Computed values

NiCl2F2 (P4/mbm) by HSE => calculated direct gap Eg^dir 3.66 eV
RbBiTe2 (R-3m) by LDA (VWN) => harmonic average of the effective mass of holes over crystal directions 0.799 m₀
silver tetraiodozincate (#31) by r2SCAN+rVV10 and r2SCAN => max. thickness-shear k² 5.1 %, maximum effective transverse piezoelectric coefficient e31,f 0.21 C m⁻², maximum harvesting FOM (e31,f)²/(ε_0ε_r) 0.79 GPa
CdCu2GeTe3S (#8), sulfur vacancy (V_S), in the growth limit that most favours this defect by r2SCAN+rVV10 with HSE06 band edges (remark: further charges may be stable) => formation energy at the VBM for charge state 0 1.56 eV
PdPtAuSn (I-4m2) by r²SCAN => enthalpy of formation -0.3 eV per atom
RuInSr2O6 (#12), 99Ru Mössbauer parameters by r²SCAN => Ru Mössbauer shift δ (w.r.t. Ru metal) 0.05 mm/s, Ru quadrupole coupling constant 0.04 mm/s, EFG Vzz (Ru) 0.49 ×10²¹ V/m², asymmetry parameter of the electric field gradient at Ru 0.74
ScIn2AlN4 (P2/m), Ge substituting for Al, 1 in 4 by r²SCAN => energy of substitution 3.7 eV
RuWTaTi (#99) by r²SCAN => shear modulus G 96.8 GPa, modulus of elasticity in tension 256 GPa, Poisson coefficient 0.32, volumetric mass density 13.6 g/cm3, bulk modulus under hydrostatic loading 239 GPa, universal anisotropy index A^U 0.09
gallium(II) sulfide (#166) by HSE => calculated direct gap Eg^dir 2.59 eV [measured: GaS (3-layer polytype, R-3m): band gap = 2.55 eV (film, room-temperature photoluminescence)]
La3Sc5O12 (Ia-3d), at 600 K by r²SCAN => frequency at which the normalised accumulated lattice thermal conductivity reaches 50% 45 1/cm, frequency at which the normalised accumulated lattice thermal conductivity reaches 90% 131 1/cm
cubic cobalt(II) oxide (#225) by HSE => enthalpy of formation -1.5 eV per atom [measured: formation enthalpy = -237.9 kJ/mol]
barium cyanamide (#167), CB electrons by HSE06+SOC => S (900 K, doping 1e+18 cm⁻³) -607 uV/K, S (900 K, doping 1e+19 cm⁻³) -409 uV/K, S (900 K, doping 1e+20 cm⁻³) -217 uV/K, S (900 K, doping 1e+21 cm⁻³) -56 uV/K
Ta2Nb10RhAu3 (Pmmm) by r²SCAN => Im ε_inter at ħω = 0.5 eV 130, Im ε_inter at ħω = 0.75 eV 88, Im ε_inter at ħω = 1 eV 63, Im ε_inter at ħω = 1.25 eV 50, Im ε_inter at ħω = 1.5 eV 42, Im ε_inter at ħω = 2 eV 32
SrCuCoF6 (C2) by r2SCAN+U => me* (5° from [101]) 35 m₀
V2NaO6H (#15) by r2SCAN+SOC => hole-band spin splitting 0.00 meV, valence-band linear Rashba/Dresselhaus spin-splitting coefficient 0.00 eV Å, energy separation of the spin-split conduction bands 0.00 meV, spin-splitting parameter α of the conduction band 0.00 eV Å
InSe (0001) [P63/mmc]/orthorhombic YCuS2 (001) stack by r2SCAN+rVV10 with HSE06 band edges => valence band step from the substrate to the film 0.179 eV, conduction band step from the substrate to the film -1.35 eV